First-principles data

compound	symmetry	measured	theory	vibrational entropy at 298 K by r2SCAN [J/(mol K)]	lowest phonon among the waves that double the cell (negative if imaginary) by r2SCAN [cm⁻¹]	highest phonon at Γ without the LO shift by r2SCAN [cm⁻¹]	mean phonon frequency by r2SCAN [cm⁻¹]	zero-point energy by r2SCAN [meV per atom]	most imaginary phonon (negative, or 0 if there is none) by r2SCAN [cm⁻¹]
tetragonal SrZnPH	P4/nmm, #129	-	r²SCAN, harmonic	104.8	50	942	344	64.0	0
orthorhombic MgNpO₄	Cmmm, #65	-	harmonic phonons (r²SCAN, with PBE+U's Born charges)	120.0	44	735	341	63.5	0
cubic ScN	-	standard entropy = 29.7 J/(mol K) (298.15 K); ScN (Fm-3m): highest zone-centre phonon = 340.7 cm⁻¹ (film, spectroscopic ellipsometry)	r²SCAN, harmonic	30.2	212	300	381	70.9	0
orthorhombic YbMgGe	Pnma, #62	-	r²SCAN, harmonic	111.9	46	265	147	27.3	0